Compound, Space group, Case, Method, Result, lab value
NiCu2Sn2, P-6m2, -, r²SCAN, lowest q = 0 optical phonon frequency ν_opt (minus sign if imaginary) 87.06 cm-1, -
SrCaNCl, R-3m, -, HSE, lowest q = 0 optical phonon frequency ν_opt (minus sign if imaginary) 51.26 cm-1, -
Na2PbSnCl6, R3, -3% uniaxial strain along [0001], r²SCAN, lowest q = 0 optical phonon frequency ν_opt (minus sign if imaginary) 53.11 cm-1; average high-frequency dielectric constant 3.389; long-wavelength refractive index n_∞ averaged over polarisation directions 1.841; birefringence (n_e − n_o) -0.020, -
aluminum diboride (AlB2), P6/mmm, -, HISS, lowest q = 0 optical phonon frequency ν_opt (minus sign if imaginary) 315.8 cm-1, -
LaRu2GeP, I4mm, +1% biaxial strain in the (001) plane, GGA-PBEsol, lowest q = 0 optical phonon frequency ν_opt (minus sign if imaginary) 112.9 cm-1, -
Hg2MgZn3S6, Cm, +4.5% shear strain between [001] and [010], HSE, lowest q = 0 optical phonon frequency ν_opt (minus sign if imaginary) 26.40 cm-1, -
NaLaOsH6, F-43m, -, r²SCAN, lowest q = 0 optical phonon frequency ν_opt (minus sign if imaginary) 134.2 cm-1; average high-frequency dielectric constant 4.879; long-wavelength refractive index n_∞ averaged over polarisation directions 2.209; birefringence (n_e − n_o) 0.000, -
BeLi2SnS4, I-4, -, PET-OMat-S (machine-learned potential), lowest q = 0 optical phonon frequency ν_opt (minus sign if imaginary) 119.4 cm-1, -
AlInGa2S4Se2, P1, -, MACE-MPA-0 (machine-learned potential), lowest q = 0 optical phonon frequency ν_opt (minus sign if imaginary) 30.44 cm-1, -
TaNi, P4/nmm, +1.5% biaxial strain in the (001) plane, GGA-PBEsol, lowest q = 0 optical phonon frequency ν_opt (minus sign if imaginary) 138.5 cm-1, -
lanthanum lutetium oxide (LaLuO3), Pnma, +2% uniaxial strain along [100], r²SCAN, lowest q = 0 optical phonon frequency ν_opt (minus sign if imaginary) 75.47 cm-1; average high-frequency dielectric constant 4.356; long-wavelength refractive index n_∞ averaged over polarisation directions 2.087, -
B5Bi2As2Sb, R3m, +2% biaxial strain in the (0001) plane, GGA-PBEsol, lowest q = 0 optical phonon frequency ν_opt (minus sign if imaginary) 49.67 cm-1, -
MgSc2GeO6, P-3m1, -0.8% biaxial strain in the (0001) plane, GGA-PBEsol, lowest q = 0 optical phonon frequency ν_opt (minus sign if imaginary) 46.30 cm-1, -
MnCoZn4, P4/mmm, -, GGA-PBEsol, lowest q = 0 optical phonon frequency ν_opt (minus sign if imaginary) 89.44 cm-1, -
AuCaBi, F-43m, -, rev-vdW-DF2, lowest q = 0 optical phonon frequency ν_opt (minus sign if imaginary) 89.97 cm-1, -
MgLaNS, P4/mmm, -, r²SCAN, lowest q = 0 optical phonon frequency ν_opt (minus sign if imaginary) -306.4 cm-1, -
MoAl, P4/mmm, -, EAM (force field), lowest q = 0 optical phonon frequency ν_opt (minus sign if imaginary) 160.8 cm-1, -
Al4AsO3, I4/mmm, -, HSE, lowest q = 0 optical phonon frequency ν_opt (minus sign if imaginary) -365.3 cm-1, -
BeCuGaSe3, Cm, -, r²SCAN, lowest q = 0 optical phonon frequency ν_opt (minus sign if imaginary) 69.94 cm-1, -
In5AlSb6, Pmm2, -, GGA-PBEsol, lowest q = 0 optical phonon frequency ν_opt (minus sign if imaginary) 31.79 cm-1; directionally averaged lattice thermal conductivity κ_L at 300 K 8.451 W/m-K; direction-averaged lattice contribution to the thermal conductivity at 300 K with every element isotopically pure 8.488 W/m-K, -
TaPd2, Immm, "-2.25% biaxial strain in the (100) plane, other dimensions held", SevenNet-l3i5 (machine-learned potential), lowest q = 0 optical phonon frequency ν_opt (minus sign if imaginary) 109.2 cm-1, -
Ba2RuRhGe2, P-4m2, +1% uniaxial strain along [100], GGA-PBEsol, lowest q = 0 optical phonon frequency ν_opt (minus sign if imaginary) 71.96 cm-1, -
Pb3C2Ge, Imm2, -, MACE-MPA-0 (machine-learned potential), lowest q = 0 optical phonon frequency ν_opt (minus sign if imaginary) 48.55 cm-1, -
KRbNaInF6, F-43m, -, HSE, lowest q = 0 optical phonon frequency ν_opt (minus sign if imaginary) -57.04 cm-1, -
hafnium disulfide (HfS2), Pbca, -, r²SCAN, lowest q = 0 optical phonon frequency ν_opt (minus sign if imaginary) 55.57 cm-1; average high-frequency dielectric constant 9.817; long-wavelength refractive index n_∞ averaged over polarisation directions 3.133, "HfS2 (P-3m1): electronic permittivity = 6.3 (in the basal plane, FTIR micro-reflectance), refractive index = 2.49"
Ba2C2Te, C2/m, -, HSE, lowest q = 0 optical phonon frequency ν_opt (minus sign if imaginary) 66.07 cm-1, -
gallium selenide (GaSe), C2/m, on the lattice of GaTe, HSE06+D3(BJ), lowest q = 0 optical phonon frequency ν_opt (minus sign if imaginary) 50.60 cm-1, -
Zn2Hg4Se5Te, P3m1, +2% biaxial strain in the (10-10) plane, Stillinger-Weber (force field), lowest q = 0 optical phonon frequency ν_opt (minus sign if imaginary) 22.46 cm-1, -
ZrNbAl, P63/mmc, -, HSE, lowest q = 0 optical phonon frequency ν_opt (minus sign if imaginary) 110.2 cm-1, -
AgGaSSe, I212121, -, GGA-PBEsol, lowest q = 0 optical phonon frequency ν_opt (minus sign if imaginary) 11.57 cm-1, -
Co9AgSn2, P-3m1, -, MACE-MPA-0 (machine-learned potential), lowest q = 0 optical phonon frequency ν_opt (minus sign if imaginary) 46.92 cm-1, -
TaPt3, Pm-3m, -, PET-OMat-S (machine-learned potential), lowest q = 0 optical phonon frequency ν_opt (minus sign if imaginary) 94.44 cm-1, -